crystal, space group, system, functional, remark, result, observed
Mg3TiPt4, P4/mmm, -, DFT-r2SCAN, -, B 145 GPa, -
Ba3Ga2Al4, C2/m, -, DFT-r2SCAN, -, CIELAB lightness L* 74; a* value -1; colour coordinate b* -1; CIELAB chroma 1, -
"film of zinc-blende BeTe(110) on tetragonal ZnGeAs2(110), coincidence cell 4", -, -, r²SCAN+rVV10 with dielectric-dependent hybrid r²SCAN band edges, this method missed its lab check, valence band lineup (film measured from the substrate) -0.54 eV; conduction band lineup (film measured from the substrate) 1.21 eV, -
Ta2FePtSn2, I-42d, -, r²SCAN with spin–orbit coupling, "The undoped crystal's own electrons and holes change the coefficient by 10 μV/K or more up to 10¹⁹ per cm³ at 900 K, and the second set's often at heavier doping and lower temperature too. Those values hang on the gap, and on giving electrons and holes the same relaxation time. HSE06 gives these bands a gap of 1.33 eV", thermopower of the undoped material at 600 K assuming DOS-proportional scattering -761 μV/K; thermopower of the undoped material at 900 K assuming DOS-proportional scattering -493 μV/K, -
La3Mg2Sn4, C2/m, -, DFT-r2SCAN, -, 400–700 nm absorption cross section per volume of a sphere in water in the small-particle limit 12 μm²/μm³; 700–1350 nm absorption cross section per volume of a sphere in water in the small-particle limit 4.9 μm²/μm³, -
beta-cristobalite SiO2, I-42d, -, DFT-r2SCAN, -, arithmetic mean of the Voigt and Reuss shear moduli 32.63 GPa; aggregate Young's modulus Y (VRH) 67.47 GPa; elastic modulus C11 89.21 GPa; elastic modulus C12 -43.93 GPa; elastic modulus C13 14.47 GPa; elastic modulus C33 89.19 GPa, "SiO2 (amorphous): Young's modulus = 73 GPa (bulk); SiO2 (amorphous, glass): shear modulus = 31 GPa"
SrTeO3, Pbcn, -, r²SCANh, -, net magnetic moment μ 0.00 Bohr magnetons per atom, -
FeRe2O8, C2/m, -, r²SCAN+U+rVV10 shifted to the HSE06 gap, -, "computed energy difference ΔE (absorption onset minus band gap) 0.47 eV; lowest photon energy with direct absorption coefficient α_dir ≥ 10 μm⁻¹ 2.65 eV; direct absorption coefficient at 589 nm 0.00 per μm; ideal solar cell efficiency η (thickness L = 0.5 μm, direct absorption) 10.1 %", -
half-Heusler YPtSb, -, -, r²SCAN+D4, -, unit-cell edge length a 6.565 Å, a = 6.532 Å (powder)
Na5MnI8, Cmmm, -, DFT-HSE06, -, maximum absolute site-projected moment within Mn spheres 4.32 Bohr magnetons, -
CsK2UF6, R3, -, r²SCAN+U shifted to the HSE06 gap, -, "computed energy difference ΔE (absorption onset minus band gap) 1.59 eV; lowest photon energy with direct absorption coefficient α_dir ≥ 10 μm⁻¹ 3.81 eV; direct absorption coefficient at 589 nm 0.35 per μm; ideal solar cell efficiency η (thickness L = 0.5 μm, direct absorption) 8.3 %", -
cubic C(110) with a CaFe2O4-type SrY2O4(001) overlayer, -, -, r²SCAN+rVV10, -, shortest nearest-neighbour distance across the interface 1.41 Å, -
zinc-blende GaSb, -, "migration of the Si interstitial, doubly positive", DFT-r2SCAN, -, migration barrier for 3D diffusion 1.35 eV, -
Ti2Ta2PtC3, P63/mmc, -, DFT-r2SCAN, -, formation energy from the elements -0.84 eV atom⁻¹, -
TlNb2PS10, Pc, -, r²SCAN+rVV10, -, hull distance 0.0 meV atom⁻¹; cohesive energy E_c 4.31 eV atom⁻¹; mass density 3.86 g/cc; formation energy with SOC -0.709 eV atom⁻¹, -
Zr5Zn, C2/m, -, DFT-r2SCAN, -, elastic stiffness C11 145 GPa; elastic stiffness C12 79.4 GPa; elastic stiffness C13 62.6 GPa; elastic stiffness C22 111 GPa; elastic stiffness C23 85.6 GPa; elastic stiffness C33 138 GPa, -
"Hf2Si contact to Si(111), with interfacial Cl", -, -, r²SCAN with HSE06 band edges, this method failed its lab check, electron Schottky barrier 0.53 eV; hole Schottky barrier 0.59 eV, -
Ti6CrFe14AlSi6, R-3, -, DFT-r2SCAN, -, incompressibility 248 GPa, -
hexagonal ZrO, P-62m, -, DFT-r2SCAN, "metallic, and in good metals electrons carry most of the heat", B/G ratio 1.66; longitudinal speed of sound 7.41 km/s; S-wave velocity V_S 4.28 km/s; mean sound speed 4.76 km/s; Debye temperature T_D 604 K; amorphous limit of the lattice thermal conductivity 1.6 W/m-K, -
LaFe2GeN, Cmcm, -, DFT-r2SCAN, -, zz component of the N electric-field-gradient tensor in its principal axis system -0.27 ×10²¹ V/m², -
NaAlF4, P21/m, "Zn substituting for Al, 1 in 4", PBEsol+U, -, net spin magnetic moment per cell 1 Bohr magnetons; largest local spin magnetic moment μ_spin 0.192 Bohr magnetons, -
BiSbO3, Pnnm, mobile electrons, r²SCAN with spin–orbit coupling, -, absolute Seebeck coefficient S(T = 900 K) at doping level N = 1e+18 cm⁻³ -680 μV/K; absolute Seebeck coefficient S(T = 900 K) at doping level N = 1e+19 cm⁻³ -482 μV/K; absolute Seebeck coefficient S(T = 900 K) at doping level N = 1e+20 cm⁻³ -286 μV/K; absolute Seebeck coefficient S(T = 900 K) at doping level N = 1e+21 cm⁻³ -108 μV/K, -
La2Ni, P-62m, -, DFT-r2SCAN, -, absorptive part of the interband relative permittivity at 3 eV 15; absorptive part of the interband relative permittivity at 5 eV 5.7, -
YRu4P12, Im-3, -, DFT-r2SCAN, -, 400–700 nm absorption cross section per volume of a sphere in water in the small-particle limit 5.7 μm²/μm³; 700–1350 nm absorption cross section per volume of a sphere in water in the small-particle limit 1.6 μm²/μm³, -
La2NiAu3Al4, P-4m2, -, DFT-r2SCAN, -, absorptive part of the interband relative permittivity at 3 eV 8.0; absorptive part of the interband relative permittivity at 5 eV 7.6, -
SrCaLaSbO6, P-1, -, DFT-r2SCAN, -, V/N 14.6 Å^3/atom, -
In4Al3P5Sb2, Cm, "neutral vacant In site (site 3 of 4), 42-atom supercell, referenced to the pure elements", r²SCAN+D3(BJ), -, E_form 2.58 eV, -
PtSc6O12, R-3, at 600 K, DFT-r2SCAN, -, lattice contribution to the thermal conductivity parallel to a 2.2 W/m-K; κ_lat (b axis) 2.2 W/m-K; lattice thermal conductivity along [001] 2.5 W/m-K, -
Ti3Se, I-4, -, DFT-r2SCAN, -, "plasma energy 1.48 eV; Fermi-surface rms average of v_F 1.36 ×10⁵ m/s; figure of merit ρ_0λ 32.8 ×10⁻¹⁶ Ω m²; smallest intraband plasma frequency 1.22 eV; ω_p,max 1.59 eV; figure of merit ρλ along the optimal transport axis 29.0 ×10⁻¹⁶ Ω m²", -
BiSn2Te4, Fdd2, -, r²SCAN+rVV10, -, number of electrons in occupied 6s states per Bi atom 2.0; mean energy of the filled bismuth 6s states measured from the Fermi level -11.01 eV; number of electrons in occupied 6p states per Bi atom 2.6; number of electrons in occupied 5s states per Sn atom 1.8; mean energy of the filled tin 5s states measured from the Fermi level -6.35 eV; number of electrons in occupied 5p states per Sn atom 2.0, -
WMo, Cmmm, -, PBEsol with spin–orbit coupling, -, superconducting transition temperature for μ* = 0.10 0.33 K; superconducting transition temperature for μ* = 0.16 0.00 K, -
Nb2BSb, P63/mmc, -, DFT-r2SCAN, -, zz component of the Nb electric-field-gradient tensor in its principal axis system 0.71 ×10²¹ V/m²; niobium electric field gradient (EFG) asymmetry parameter 0.00; modulus of the niobium nuclear quadrupole coupling e²Qq/h 5.46 MHz; highest Nb NQR frequency 0.911 MHz; zz component of the B electric-field-gradient tensor in its principal axis system -0.01 ×10²¹ V/m²; zz component of the Sb electric-field-gradient tensor in its principal axis system -15.5 ×10²¹ V/m², -